Calculated properties

| crystal | symmetry | system | functional | calculated band-gap energy [eV] | observed |
|---|---|---|---|---|---|
| AlInP2 | P-4m2, no. 115 | lattice fixed to that of GaAlP2 | optB88-vdW | 1.58 | In0.5Al0.5P (zincblende random alloy, F-43m): smallest direct gap = 2.6 eV (film, low-temperature optical absorption) |